r2SCAN+rVV10 predicts that C2H7AsO2 (C2/c) has an E(VB) − E(VB−1) of 0.00 eV. r²SCAN gives Pd3Zn2Al (P-3m1) a density of states at the Fermi level of 0.36 per eV per atom. HSE predicts that Hf replacing Al complexed with N replacing O in rhombohedral perovskite lanthanum aluminate has an Eb for (Hf_Al–N_O)²⁺ from Hf_Al¹⁺ + N_O¹⁺ (isolated defects minus complex) of 0.02 eV and an Eb for (Hf_Al–N_O)⁰ from Hf_Al¹⁺ + N_O¹⁻ (isolated defects minus complex) of 0.44 eV. GGA-PBEsol gives sodium hexatitanate (C2/m) an E_f of -2.98 eV/atom. As measured, Na2Ti6O13 (C2/m) has a formation enthalpy of -6320 kJ/mol (powder, 298.15 K, hydrofluoric acid solution calorimetry). r²SCAN predicts that Hf3MnFe2 (P4/mmm) has a computed band-gap energy of 0.00 eV. r²SCAN gives Ti2IrCu (Cmcm) a Ti 3d PDOS at EF (states/eV/Ti atom) of 0.74, an Ir 5d PDOS at EF (states/eV/Ir atom) of 0.15 and a Cu 3d PDOS at EF (states/eV/Cu atom) of 0.13. HSE gives Al2HfO5 (Cmcm) an average volume per atom of 11.0 Å³ per atom. r²SCAN predicts that Lu2PtTe (R-3m) has an average volume per atom of 25.8 Å³ per atom. r²SCAN gives Ca2Yb(BO3)2 (C2/m) a CIELAB lightness L* of 33, a CIE a* of 0.00, a CIELAB yellow-blue coordinate b* of -7 and a CIELAB chroma of 7. r2SCAN with HSE06 band edges gives Mg replacing Sc in Sc6WO12 (R-3) (optimal growth conditions for forming the defect) (remark: further charges may be stable) a defect formation energy at the valence band maximum (q = +1) of 0.95 eV and a defect formation energy at the valence band maximum (q = -1) of 2.88 eV. r²SCAN predicts that Sm3CuGeS7 (P6_3) has a main component Vzz of the EFG tensor at Cu of 8.59 ×10²¹ V/m², a Cu-site field-gradient asymmetry parameter of 0.00, a Cu quadrupolar coupling constant CQ (absolute value) of 45.7 MHz, a highest zero-field quadrupole resonance frequency of the Cu nuclei of 22.8 MHz, a main component Vzz of the EFG tensor at Ge of -2.30 ×10²¹ V/m² and a Ge-site field-gradient asymmetry parameter of 0.00. PET-OMat-S (machine-learned potential) predicts that TaMoN (P4/nmm) has an elastic constant C44 of 128.5 GPa, a polycrystalline Poisson's ratio ν (Hill average) of 0.277, a longitudinal wave velocity of the polycrystalline aggregate of 6.316 km s⁻¹, a transverse elastic wave velocity in the polycrystal of 3.506 km s⁻¹ and a Debye temperature from elastic constants of 500.6 K. r²SCAN gives Y5ScFe12Os6B12 (R-3m) an average volume per atom of 12.1 Å³ per atom. a search for surface states (r2SCAN) gives Ba2Sc2O5 (Ima2) a computed part of the energy gap Eg taken up by surface states of 0.82 eV, a computed energy by which filled surface states extend into the bandgap of 0.00 eV and a computed energy depth to which empty surface states extend into the bandgap of 0.82 eV. r²SCAN gives CaSc4Ag5 (P4/mmm) a 3d orbital population per Sc atom (occupied states) of 1.9, a centre of gravity of the occupied Sc 3d states with respect to the Fermi energy of -1.74 eV, a 4d orbital population per Ag atom (occupied states) of 9.8 and a centre of gravity of the occupied Ag 4d states with respect to the Fermi energy of -5.30 eV. r²SCAN gives the YbCo2Al9 (11-20) surface (P6/mmm) (treated as non-magnetic) an electron work function of 4.11 eV. r2SCAN shifted to the HSE06 gap gives K4WO5 (P-1) a n(589 nm) at 31° from the b axis of 1.75, a refractive index at 589 nm at 15° to the c axis of 1.78 and a n (λ = 589 nm, E at 38° to a) of 1.82. r²SCAN predicts that orthorhombic Pr2SiO4Te has a first moment of the normalized praseodymium partial phonon density of states of 127 cm-1, a first moment of the normalized silicon partial phonon density of states of 574 cm-1, a first moment of the normalized oxygen partial phonon density of states of 464 cm-1 and a first moment of the normalized tellurium partial phonon density of states of 105 cm-1. r²SCAN predicts that MgSe (R3m) (remark: without LO-TO splitting) has a highest-frequency Γ mode without LO–TO splitting of 314 cm-1. r²SCAN predicts that HoNiGa2 (Cmcm) has a reflectance at 450 nm of 47 %, a reflectance at 550 nm of 52 %, a reflectance at 633 nm of 60 % and a reflectance at 650 nm of 61 %. HSE gives Cs2PaOBr5 (I4mm) a computed band-gap energy of 4.40 eV. GFN1-xTB (tight binding) gives HgPb3Se3Te (R3m) (at 8 GPa) a softest optical mode frequency at q = 0 (negative if unstable) of 28.72 cm-1. r²SCAN gives Ta2SnB (P6_3/mmc) a CIELAB lightness L* of 70, a CIE a* of 3, a CIELAB yellow-blue coordinate b* of -2 and a CIELAB chroma of 4. HSE gives Sc4PAsBiSb (P2/m) a longitudinal wave velocity of the polycrystalline aggregate of 5.075 km s⁻¹, a transverse elastic wave velocity in the polycrystal of 2.918 km s⁻¹ and a Debye temperature from elastic constants of 341.4 K.